hybrid DFT (HSE06) gives gallium on the zinc site (site 1 of 2) in CdHgZnSe3 (space group P3m1) (1 in 6) a calculated widest DOS gap near the Fermi level EF of 0.333 eV and a calculated HOMO-LUMO energy gap ΔEHL of 0.000 eV.

hybrid DFT (HSE06) predicts that chlorine on the oxygen site in inverse perovskite Sr3GeO (space group Pnma) (1 in 8) has a calculated widest DOS gap near the Fermi level EF of 1.042 eV and a calculated HOMO-LUMO energy gap ΔEHL of 0.000 eV.

DD-r2SCANH gives silicon on the tin site in Zn2SnGeAs4 (space group I-4) (1 in 5) a calculated widest DOS gap near the Fermi level EF of 0.987 eV and a calculated HOMO-LUMO energy gap ΔEHL of 0.987 eV.

hybrid DFT (HSE06) predicts that a neutral vacancy on the sodium sublattice in NaMg2AlS4 (space group I-42m) (64-atom cell) has a calculated widest DOS gap near the Fermi level EF of 3.906 eV, a cell spin magnetic moment of 1 μ_B and a largest single-site spin moment (m_max) of 0.144 μ_B.

r2SCANh predicts that a neutral vacancy on the cadmium sublattice (site 1 of 2) in ordered Cd0.5Zn0.5S (space group Pmm2) (24-atom cell) (remark: doubtful: the moment doesn't fit the electron count, so bands are partly filled on this k-mesh) has a calculated widest DOS gap near the Fermi level EF of 1.947 eV, a calculated HOMO-LUMO energy gap ΔEHL of 0.000 eV, a cell spin magnetic moment of 0.999 μ_B and a largest single-site spin moment (m_max) of 0.224 μ_B.

r2SCAN0 gives Ga5Al3Se4S4 (space group P3m1) a calculated widest DOS gap near the Fermi level EF of 2.513 eV and a calculated HOMO-LUMO energy gap ΔEHL of 2.513 eV.

OFR2 predicts that In substituting for Tl (site 1 of 2) in Tl2HgGeBr6 (space group R3) (1 in 6) has a calculated widest DOS gap near the Fermi level EF of 0.675 eV and a calculated HOMO-LUMO energy gap ΔEHL of 0.675 eV.

hybrid DFT (HSE06) gives ScInS2 (space group R-3m) a calculated widest DOS gap near the Fermi level EF of 0.854 eV and a calculated HOMO-LUMO energy gap ΔEHL of 0.854 eV.

EV93 predicts that a neutral As vacancy in half-Heusler ZrIrAs (space group F-43m) (48-atom cell) has a calculated widest DOS gap near the Fermi level EF of 0.521 eV and a calculated HOMO-LUMO energy gap ΔEHL of 0.000 eV.

TPSS predicts that Tl substituting for In in Na3Ca3InP4 (space group P63mc) (1 in 4) has a calculated widest DOS gap near the Fermi level EF of 0.968 eV and a calculated HOMO-LUMO energy gap ΔEHL of 0.968 eV.

DFT-PBEsol predicts that Br substituting for Cl (site 2 of 2) in Rb4AuICl2 (space group P2/m) (1 in 8) has a calculated widest DOS gap near the Fermi level EF of 3.248 eV and a calculated HOMO-LUMO energy gap ΔEHL of 3.248 eV.

r2SCAN+D3(BJ)-ATM predicts that BaLaAgS3 (space group Cmcm) has a calculated widest DOS gap near the Fermi level EF of 2.179 eV and a calculated HOMO-LUMO energy gap ΔEHL of 2.179 eV.

DFT (r2SCAN) predicts that tin on the indium site (next to 4 As) in In2Al2PAs3 (space group Pmm2) (1 in 8) has a calculated widest DOS gap near the Fermi level EF of 1.134 eV and a calculated HOMO-LUMO energy gap ΔEHL of 0.000 eV.

As measured, undoped SiO2 (phase not stated) has a band gap of 8.8 eV (approximate value). GW (G0W0 from r2SCAN) predicts that Ir substituting for Si in beta-cristobalite SiO2 (space group I-42d) (1 in 16) (remark: doubtful) has a calculated widest DOS gap near the Fermi level EF of 4.431 eV.

hybrid DFT (HSE06) predicts that lead on the scandium site (site 4 of 4) in YSc4AlN6 (space group Pm) (1 in 16) has a calculated widest DOS gap near the Fermi level EF of 1.501 eV and a calculated HOMO-LUMO energy gap ΔEHL of 0.000 eV.

r2SCAN+D3(BJ) predicts that Na2ZrGe2SO6 (space group P-1) (middle pair) has a calculated widest DOS gap near the Fermi level EF of 3.851 eV and a calculated HOMO-LUMO energy gap ΔEHL of 3.851 eV.

r2SCAN+D3(BJ) predicts that InGa6P2As5 (space group Imm2) has a calculated widest DOS gap near the Fermi level EF of 1.086 eV and a calculated HOMO-LUMO energy gap ΔEHL of 1.086 eV.

HISS predicts that Y6ScInN8 (space group P2/m) has a calculated widest DOS gap near the Fermi level EF of 1.999 eV and a calculated HOMO-LUMO energy gap ΔEHL of 1.999 eV.

GW (G0W0 from r2SCAN) predicts that Y substituting for La in monoclinic LaTaO4 (space group P21/c) (25% Y) has a calculated widest DOS gap near the Fermi level EF of 5.210 eV and a calculated HOMO-LUMO energy gap ΔEHL of 5.210 eV.

Measurements on Cu2ZnGeS4 (I-4) find a band gap of 2.11 eV (10 K, optical transmission). optB88-vdW gives kesterite-type Cu2ZnGeS4 a calculated widest DOS gap near the Fermi level EF of 0.842 eV and a calculated HOMO-LUMO energy gap ΔEHL of 0.842 eV.

Experimentally, ZnS (P63mc) has a band gap of 3.91 eV (2H, 2 K, gap at Gamma). hybrid DFT (HSE06) predicts that wurtzite ZnS (space group P63mc) has a calculated widest DOS gap near the Fermi level EF of 3.444 eV and a calculated HOMO-LUMO energy gap ΔEHL of 3.444 eV.

MGGAC predicts that a neutral F interstitial in SrPtWO6 (space group P312) (27-atom cell) (remark: doubtful) has a calculated widest DOS gap near the Fermi level EF of 1.685 eV.

HISS gives a neutral oxygen interstitial defect in NaBaGaF6 (space group P312) (27-atom cell) a calculated widest DOS gap near the Fermi level EF of 7.983 eV and a calculated HOMO-LUMO energy gap ΔEHL of 7.983 eV.

hybrid DFT (HSE06) gives a neutral arsenic-on-aluminum antisite (site 1 of 3) in Ga3Al3P4As2 (space group P3m1) (48-atom cell) a calculated widest DOS gap near the Fermi level EF of 0.453 eV and a calculated HOMO-LUMO energy gap ΔEHL of 0.453 eV.

HISS predicts that OsClBr3 (space group Cc) has a calculated widest DOS gap near the Fermi level EF of 1.645 eV, a calculated HOMO-LUMO energy gap ΔEHL of 1.645 eV and a largest single-site spin moment (m_max) of 1.355 μ_B.

BEEF-vdW predicts that a neutral tellurium-on-zinc antisite (site 7 of 7) in Zn7S6Te (space group R3m) (42-atom cell) has a calculated widest DOS gap near the Fermi level EF of 0.539 eV and a calculated HOMO-LUMO energy gap ΔEHL of 0.539 eV.

As measured, ZnS0.2Se0.8 (P63mc) has a band gap of 2.84 eV (nanostructure, UV-vis absorption edge). HLE16 predicts that iodine on the selenium site in ordered ZnS0.2Se0.8 (space group I-4) (1 in 16) has a calculated widest DOS gap near the Fermi level EF of 2.675 eV and a calculated HOMO-LUMO energy gap ΔEHL of 0.000 eV.

hybrid DFT (HSE06) predicts that Ti substituting for In in InGaAl2P4 (space group Amm2) (1 in 4) (remark: doubtful) has a calculated widest DOS gap near the Fermi level EF of 1.533 eV.

DD-r2SCANH predicts that Ac2MnNiO6 (space group C2/m) has a calculated widest DOS gap near the Fermi level EF of 2.215 eV, a calculated HOMO-LUMO energy gap ΔEHL of 2.215 eV and a largest single-site spin moment (m_max) of 2.857 μ_B.

hybrid DFT (HSE06) predicts that Al substituting for Cd in CdHg2Zn2S5 (space group R3m) (1 in 4) has a calculated widest DOS gap near the Fermi level EF of 1.065 eV and a calculated HOMO-LUMO energy gap ΔEHL of 0.000 eV.

hybrid DFT (HSE06) gives Cs4ZnAs2 (space group R-3m) a calculated widest DOS gap near the Fermi level EF of 1.321 eV and a calculated HOMO-LUMO energy gap ΔEHL of 1.321 eV.

DD-PBE0 predicts that germanium on the silicon site in SrSiO3 (space group Pna21) (1 in 8) has a calculated widest DOS gap near the Fermi level EF of 8.258 eV and a calculated HOMO-LUMO energy gap ΔEHL of 8.258 eV.